Compound, Symmetry, Method, Cell volume per atom [A^3/atom], measured
Pd3Au4Bi, Immm, r2SCAN, 17.7, -
KCoO2, I-42d, HSE06, 15.1, KCoO2 (P4/nmm): volume = 14.36 Å³/atom (diffraction)
Y4Rh2In5 intermetallic, "P2/m, #10", r2SCAN, 24.1, -
Sr2Sc2O2S3, C2/m, r2SCAN, 19.8, -
CaBe2P2, P-3m1, r2SCAN, 16.0, -
InCuGeSe4, "I-4, #82", r2SCAN, 25.7, -
Zn4SiN4, "Pbca, #61", r2SCAN, 11.5, -
Sn4PbSeTe4, "I4/mmm, #139", r2SCAN, 31.8, -
yttrium nickel germanide YNi2Ge, "R-3m, #166", SevenNet-l3i5 (machine-learned potential), 16.8, -
Ca17HgSb6B6O18, "P31m, #157", r²SCANh, 18.4, -
Ti2Fe3As2, R3m, r2SCAN, 12.9, -
HfNbMnCo, F-43m, r2SCAN, 15.0, -